{"compound": "rubidium vanadium fluoride Rb4VF6", "space_group": "R-3c, no. 167", "method": "r2SCAN+U", "formation energy relative to the convex hull [meV atom⁻¹]": 14, "crystal density [g/cm^3]": 3.99}
{"compound": "Cl6 Na1 O2 Re2", "space_group": "Immm, no. 71", "method": "r2SCAN+rVV10", "absorption cross section per unit volume of a small sphere in water from 400 to 700 nm [μm²/μm³]": 25, "absorption cross section per unit volume of a small sphere in water from 700 to 1350 nm [μm²/μm³]": 1.7}
{"compound": "rubidium potassium ruthenium fluoride Rb2KRuF6", "space_group": "Fm-3m, no. 225", "method": "PBEsol", "average volume per atom [Å3/atom]": 18}
{"compound": "Cl5 Gd3 O6 Si2", "space_group": "C2/m, no. 12", "method": "r2SCAN+U ΔSCF, scaled to measurement", "estimated energy of the first Ce³⁺ 4f–5d absorption band [eV]": 3.57}
{"compound": "calcium platinum germanide Ca5PtGe2", "space_group": "I4/mcm, no. 140", "method": "r2SCAN", "real part of the dielectric function at 633 nm": 2.8, "ε″(633 nm)": 8.0}
{"compound": "lead cadmium sulfide Pb4CdS5", "space_group": "I4/m, no. 87", "system": "(001) slab, 8.8 Å film", "method": "r2SCAN", "surface electron affinity χ [eV]": 3.3}
{"compound": "LaYPdCu", "space_group": "F-43m", "system": "(110) surface, 7.5 Å film", "method": "r2SCAN", "specific surface energy [J/m²]": 0.9}
{"compound": "Ag1 P2 S6 Sc1", "space_group": "P-31c, no. 163", "method": "r2SCAN+rVV10", "average volume per atom [Å3/atom]": 21, "observed": "volume 21.28 Å³/atom (diffraction)"}
{"compound": "ordered Hf0.5Zr0.5VAs", "space_group": "I4mm, no. 107", "method": "r2SCAN", "absolute local spin moment on V including SOC [Bohr magnetons]": 1.05}
{"compound": "BiSb5O8S", "space_group": "P1", "method": "PBEsol", "m_e* [m_0]": 0.66}
{"compound": "bismuth copper aluminum selenide BiCu2AlSe4", "space_group": "I-42m, no. 121", "method": "r2SCAN + spin-orbit coupling", "remark": "The undoped crystal's own electrons and holes change the coefficient by 10 μV/K or more up to 10¹⁹ per cm³ at 300 K, up to 10²⁰ at 600 K and up to 10²⁰ at 900 K, and the second set's often at heavier doping and lower temperature too. Those values hang on the gap, and on giving electrons and holes the same relaxation time. r2SCAN usually makes a gap too narrow. HSE06 gives these bands a gap of 0.38 eV", "undoped Seebeck coefficient at 300 K [μV K⁻¹]": 106, "undoped Seebeck coefficient at 600 K [μV K⁻¹]": 63, "undoped Seebeck coefficient at 900 K [μV K⁻¹]": 24}
{"compound": "orthorhombic Sr2Si", "space_group": "Pnma", "system": "La on Sr's site, site 4c at 0.15 0.25 0.58", "method": "HSE06", "remark": "further charges may be stable", "(+1/0) thermodynamic transition level above the valence band edge [eV]": 0.82, "(+1/0) thermodynamic transition level below the conduction band edge [eV]": 0.00}
{"compound": "hafnium nickel palladium phosphide Hf3Ni2Pd2P4", "space_group": "Pm, no. 6", "method": "r2SCAN", "occupation n_3p per P atom": 3.8, "normalized first moment of the occupied P 3p projected density of states about E_F [eV]": -4.74}
{"compound": "Zn2SnSiN4", "space_group": "I-4", "method": "r2SCAN shifted to the HSE06 gap", "static index of refraction (electronic only)": 2.27, "optical dielectric constant": 5.17, "n at 589 nm": 2.37, "double refraction at long wavelengths": 0.006, "589 nm birefringence": 0.005, "Abbe value": 15}
{"compound": "Co-Pd-Zn compound CoPd6Zn5", "space_group": "Immm, no. 71", "method": "r2SCAN", "magnetic moment at the Co site [Bohr magnetons]": 2.03}
{"compound": "ZrRh5P", "space_group": "P4/mmm", "method": "r2SCAN", "occupation n_4d per Zr atom": 2.9, "normalized first moment of the occupied Zr 4d projected density of states about E_F [eV]": -2.73, "occupation n_4d per Rh atom": 8.2, "normalized first moment of the occupied Rh 4d projected density of states about E_F [eV]": -2.62, "occupation n_3p per P atom": 3.4, "normalized first moment of the occupied P 3p projected density of states about E_F [eV]": -5.36}